DFT results

With PBE, we obtain for delta-Pd2Al3 an atomic volume of 16.3 A^3/atom.
Calculations on orthorhombic CsBr2Cl in Pnma with r2SCAN+rVV10 with independent particles and HSE06's gap, where absorption reaches 1 per μm (remark: by direct transitions alone, 0.06 eV above the indirect gap) yield an absorption onset (α = 1 μm⁻¹) of 3.57 eV.
Calculations on NaZnSb in P4/nmm (at 1 GPa) with PBEsol yield a lattice parameter along the a axis of 4.359 Å, a lattice parameter c of 7.311 Å, a mass per unit volume of 5.024 g cm⁻³, an average nearest-neighbor distance ⟨dNN⟩ of 2.875 Å, a shortest Sb–neighbor distance in the first coordination shell of 2.733 Å and a maximum first-shell bond length around antimony of 2.733 Å. In the lab, NaZnSb (P4/nmm) at ambient pressure shows a = 4.44, c = 7.49 Å (diffraction).
Calculations on hexagonal Li2S2 in P63/mmc with HSE06 yield a theoretical smallest direct gap of 2.14 eV.
With MEAM (force field), we obtain for orthorhombic MnFeCo2 in Cmm2 a lowest optical phonon frequency at Γ (imaginary shown as negative) of 29.88 cm-1.
Calculations on monoclinic Hf3Mo2C4 in C2/m with PBEsol yield a ΔHf of -0.70 eV/atom.
Calculations on Pb2CuGe2O7 in C2/c with r2SCAN (remark: the magnetic order is undecided) yield a maximum on-site magnetic moment of 0.67 μB and a magnetic polarization J of 0.06 T.
Calculations on alpha-quartz SiO2 in P3121 (+1% biaxial strain in the (0001) plane) with PET-OMat-S (machine-learned potential) yield an E_strain of 0.741 meV per atom and a ⟨σ∥⟩ (tension positive) of 0.887 GPa.
Calculations on face-centered cubic Pd (at 6 GPa) with WC yield a DOS near EF (about ±0.2 eV) of 2.068 states/eV per atom, an avg. Fermi velocity vF of 3.067 10⁵ m/s, a free-carrier plasma energy averaged over all directions of 7.675 eV and a direction-averaged ρλ of 3.971 10⁻¹⁶ Ω m². In experiments on Pd (Fm-3m) at ambient pressure, the plasma energy is 5.67 eV (from infrared Drude fit, optical).
With r2SCAN+rVV10, we obtain for Cs2BaGe4 in P-4m2 a ΔHf of -0.28 eV/atom.
Calculations on orthorhombic Li3Au2I5 in C222 with HSE06 yield a theoretical band gap of 2.92 eV.
Calculations on tetragonal Pt2CuIn in P4/mmm (+2% uniaxial strain along [100], other dimensions held) with PBE yield a theoretical band gap of 0.00 eV.
With PBEsol, we obtain for cubic HfNiSi in F-43m (at 2 GPa) an atomic volume of 15.4 A^3/atom.
Calculations on monoclinic PbWO4 in P2/c with HSE06 yield an atomic volume of 15.5 A^3/atom. When PbWO4 (I41/a) is measured, the volume is 14.89 Å³/atom (diffraction).
With PET-MAD-S 1.6 (machine-learned potential), we obtain for hexagonal close-packed Lu (at 8 GPa) an atomic volume of 24.4 A^3/atom. When Lu (P63/mmc) at ambient pressure is measured, the volume is 29.50 Å³/atom (diffraction).
With r2SCAN, we obtain for 1T-PdSe2 (wavelength: 633, thickness: 10) a volume-normalized absorption cross-section of a small spherical particle in water, averaged over λ = 700–1350 nm of 3.3 μm² per μm³ and a mean interband contribution to Im ε between 800 and 2500 nm of 51.2.
Calculations on trigonal LiGaSe2 in P-3m1 with HSE06 yield a theoretical band gap of 1.44 eV. As measured, LiGaSe2 (Pna21) has a band gap of 3.66 eV (at 80 K, from the optical absorption edge, on a single crystal).
With PBE, we obtain for hexagonal RbGd2SbS2 in P63/mmc a mass per unit volume of 5.46 g cm⁻³, a formation energy with respect to competing phases of 29 meV per atom and an E_coh per atom of 4.43 eV/atom.
Calculations on orthorhombic ThSe2 in Amm2 with rev-vdW-DF2 yield an atomic volume of 25.3 A^3/atom. Experiment gives ThSe2 (Pnma) a volume of 25.41 Å³/atom (diffraction).
With HSE06, we obtain for cubic RbKS in P-43m a theoretical smallest direct gap of 3.08 eV.
With PBEsol, we obtain for tetragonal NbSiAs in P4/nmm (-2.4% biaxial strain in the (001) plane) an out-of-plane strain normal to (001) of 1.282 %.
Calculations on orthorhombic Li2NiGeO4 in Pmn21 with r2SCAN+U yield a theoretical smallest direct gap of 3.29 eV.
Calculations on monoclinic ordered In1.5Al0.5Se3 in Cm with r2SCAN+rVV10 yield an atomic volume of 27.1 A^3/atom.
Calculations on orthorhombic CsCuZrS3 in Cmcm with r2SCAN yield a bulk elastic modulus of 44 GPa.
With PBEsol+DMFT at 600 K with a fixed double counting, we obtain for penroseite (NiSe2) (double counting: fixed, kelvin: 600) a smaller of the magnetic-ion shares of the valence and conduction band edge states in DMFT, taken as 0 when no gap exists or a wide band sets it of 0.0 %.
Calculations on tetragonal NaMn2AlTe4 in I-42m with r2SCAN+rVV10 yield a net magnetization of 0.00 Bohr magnetons per atom.
Calculations on rock-salt NaBr in Fm-3m (at 1.5 GPa) with PBEsol+D3(BJ) yield a theoretical band gap of 4.41 eV. As measured, NaBr (Fm-3m) at ambient pressure has an optical gap of 6.7 eV (lowest absorption peak).
With PBEsol, we obtain for tetragonal GeO2 (at 12 GPa) a c13 of 209.5 GPa, a c33 of 602.3 GPa, a c44 of 160.7 GPa and a Poisson's ratio (Hill) of 0.299. When GeO2 (P42/mnm) at ambient pressure is measured, the C13 is 187.4 GPa (single crystal, ultrasonics), the C33 is 599.4 GPa (single crystal, ultrasonics) and the C44 is 161.5 GPa (single crystal, ultrasonics). When GeO2 (tetragonal, P42/mnm) at ambient pressure is measured, the Poisson's ratio is 0.26 (isotropic average).
With r2SCAN+D3(BJ), we obtain for a 2D slab of monoclinic NbW2S6 in Cm (1 layer) an energy of cleavage of 0.49 J m-2.
With r2SCAN, we obtain for monoclinic BaGeO2 in C2/c an atomic volume of 21.3 A^3/atom.
With r2SCAN+rVV10, we obtain for orthorhombic Fr4CdP2 in Pnnm a net magnetization of 0.00 Bohr magnetons per atom.
Calculations on orthorhombic AgScS2 in C2221 with r2SCAN, of the electrons alone, at long wavelengths yield a birefringence magnitude of 0.162 and an optical refractive index of 2.838.